Formula & Space group & Case & Method & Remark & Result & measured \\
\hline
C$_{10}$H$_{26}$IKN$_2$O$_6$ & #2 & - & r²SCAN+rVV10 & - & bulk modulus B 16 GPa & - \\
TiPtGe & #129 & - & r2SCAN & - & formation energy -0.6 eV per atom & - \\
wurtzite-derived Zn$_3$MoN$_4$ & - & - & r2SCAN & - & vibrational free energy at 50 K 68 meV atom⁻¹; vibrational free energy at 100 K 67 meV atom⁻¹; vibrational free energy at 200 K 57 meV atom⁻¹; vibrational free energy at 298 K 40 meV atom⁻¹; vibrational free energy at 600 K -47 meV atom⁻¹; vibrational free energy at 1000 K -218 meV atom⁻¹ & - \\
ZrS$_3$ & #11 & -1.2% (001) biaxial strain & LDA & - & atomic volume 19 Å3/atom & - \\
C$_{34}$H$_{28}$N$_4$ & #12 & - & r²SCAN+rVV10 shifted to the HSE06 gap & - & refractive index extrapolated to infinite wavelength 1.89; high-frequency dielectric constant ε$_∞$ 3.56; RI at 589 nm 2.00; birefringence Δn at long wavelengths 0.631; birefringence (λ = 589 nm) 0.795; energy at which direct absorption first reaches 1 per micrometre 1.64 eV & - \\
Mn7(As3O6)2(OH)8 & R-3 & - & r²SCAN+U+rVV10 & - & shear modulus G 15 GPa; Young's modulus of elasticity 38 GPa & - \\
Cu$_3$Al(1 1 2) slab & #139 & - & r2SCAN & - & vacuum work function 4.9 eV & - \\
TlCrS$_2$ & #11 & - & r2SCAN & - & convex hull distance ΔE$_{hull}$ 8 meV atom⁻¹; cohesive energy 3.71 eV per atom; volumetric mass density 6.18 g/cc; DFT+SOC formation energy -0.811 eV per atom & - \\
Sc$_3$ZrO$_6$(2 0 $\bar{1}$) slab & #11 & - & r2SCAN & - & surface energy γ 1.4 J/m^2 & - \\
Zr$_5$Ga$_3$(0001) slab & #193 & top layer a half-occupied layer of Zr, then Zr$_3$Ga$_3$ & r2SCAN & - & vacuum work function 3.5 eV & - \\
C$_6$H$_{16}$O$_{14}$ & #2 & -1.5% (001) biaxial strain & r²SCAN+D3(BJ) & - & atomic volume 7 Å3/atom & unstrained C6H16O14 (P-1): volume 7.50 Å³/atom (295 K, diffraction) \\
Pt$_4$Zn$_3$Al(1 0 1) slab & #139 & top layer a half-occupied layer of Zn, then Pt, Zn, Pt and Al & r2SCAN & - & out-of-plane displacement of outer zinc atoms (positive away from the slab centre) -0.10 Å & - \\
Pm-3m RuAl(110) on Pnma YCrO3(100) & - & - & r²SCAN+rVV10 & this method failed a lab check: work of separation & work of separation 2.07 J/m^2 & - \\
Tl₂PdI₂Br₂ & Pmm2 & - & r²SCAN+rVV10 & - & VBM-referenced center of mass of the occupied I 5p partial DOS -2.01 eV; 4p-projected electron count per Br site in the occupied bands 5.3; VBM-referenced center of mass of the occupied Br 4p partial DOS -2.56 eV & - \\
non-crystalline Hf–Si–Al–O (20.9 at.% Hf, 7.9 at.% Si, 5.5 at.% Al and 65.8 at.% O) & - & - & r2SCAN & a learned potential made the glass & DC dielectric constant 12.742 & - \\
Ca$_2$Sc$_3$Bi$_4$ & #14 & - & r²SCAN+rVV10 & - & C44 30.3 GPa; C55 29.6 GPa; C66 36.5 GPa; C15 10.3 GPa; C25 -2.6 GPa; C35 7.0 GPa & - \\
TeO2 & Ima2 & +4.5% shear strain between [001] and [100] & LAK & - & computed smallest direct gap 3.411 eV & unstrained TeO2 (alpha-TeO2 (paratellurite), P41212): smallest direct gap 3.79 eV (powder, diffuse reflectance spectroscopy) \\
HfZrTa$_2$V$_4$Ge$_4$ & #107 & - & WC & - & density of states within about 0.4 eV of the Fermi energy 0.505 states/eV per atom & - \\
inverse spinel Mg2SnO4 & Imma & - & r2SCAN & - & K/G 1.96; longitudinal elastic wave velocity (v$_l$) 7.20 km s⁻¹; transverse speed of sound 3.97 km s⁻¹; mean acoustic wave velocity 4.42 km s⁻¹; Debye temperature 583 K; minimum lattice thermal conductivity κ$_{min}$ 1.6 W/m-K & Mg2SnO4 (spinel, Fd-3m): longitudinal speed of sound 6.83 km/s (polycrystal), transverse speed of sound 3.91 km/s (polycrystal) \\
Ag$_2$SiTe$_3$(0 1 0) slab & #36 & 11.4 Å thin film & HSE12s & - & computed smallest direct gap 1.561 eV & - \\
MnAlBr$_6$ & #12 & - & HSE06 & - & size of the largest magnetic moment inside any manganese atomic sphere 3.96 Bohr magnetons & - \\
NbNi & P4/mmm & (101) surface, 13.2 Å film & HSE06 & doubtful: it includes the strain energy of another functional's geometry & surface energy γ 2.4 J/m^2 & - \\
Y3Pt2Ga9 & Immm & - & r2SCAN & metallic, and in good metals electrons carry most of the heat & K/G 1.65; longitudinal elastic wave velocity (v$_l$) 4.62 km s⁻¹; transverse speed of sound 2.68 km s⁻¹; mean acoustic wave velocity 2.97 km s⁻¹; Debye temperature 336 K; minimum lattice thermal conductivity κ$_{min}$ 0.80 W/m-K & - \\
Y₄LuSb₅ & I4/m & - & mBEEF & doubtful: it includes the strain energy of another functional's geometry & formation energy -1.2 eV per atom & - \\
CsOs(PO4)2 & P-3 & 189Os Mössbauer spectrum & r2SCAN & - & osmium isomer shift δ$_{IS}$ (rel. to Ir-189 source) 0.28 mm/s & - \\
MnRhZnGa & F-43m & - & r2SCAN & - & atomic volume 14 Å3/atom & - \\
Na$_4$BrCl$_3$ & #221 & - & RPA@r²SCAN & - & formation energy -2.1 eV per atom & - \\
SrWON$_2$ & #1 & La on the Sr site, 1a site (0.74, 0.77, 0.75), in equilibrium with the host's decomposition products & r²SCAN with HSE06 band edges & - & formation energy with the Fermi level at midgap -0.64 eV & - \\
Na3Sm3HfS8 & R-3m & - & r2SCAN & - & m$_e$* (DOS) 0.70 m_e; N$_c$ at room temperature 1.5e+19 per cm³; spacing of the two lowest CBs 0.25 eV; m$_h$* 1.2 m_e; density of states effective mass of holes 3.1 m_e; effective density of states in the valence band at room temperature 1.3e+20 per cm³ & - \\
Zr$_3$Fe & #12 & - & r2SCAN & - & C46 -0.4 GPa & - \\
Ta$_2$Ni$_9$Sn & #123 & - & r2SCAN & - & average QTAIM charge of Ta 1.35 e; average QTAIM charge of Ni -0.35 e; average QTAIM charge of Sn 0.43 e & - \\
1L-WSi$_2$N$_4$/1L-GaSe & - & - & HSE06 with r²SCAN's spin-orbit shift & - & computed E$_g$(GaSe) 2.98 eV; computed E$_g$(WSi$_2$N$_4$) 2.73 eV & - \\